DFT results

optB86b-vdW run on rock-salt CrN (Fm-3m) finished: spin moment of chromium = 2.00 μB [measured: ordered moment = 2.4 μB (for Cr, in the orthorhombic phase below the Néel point, by neutron diffraction)]
B3LYP run on hcp CrH finished: spin moment of chromium = 3.05 μB
DFT-PBE run on zircon-type YCrO4 finished: spin moment of chromium = 0.74 μB